Erbium's ionization potential is 589 kJ/mol. The ionization potential of neon is 2081 kJ/mol. The ionization potential of the francium atom is 393 kJ/mol. The ionization potential of the rhenium atom is 756 kJ/mol. Indium's ionization potential is 558 kJ/mol. The element boron has an ionization potential of 801 kJ/mol.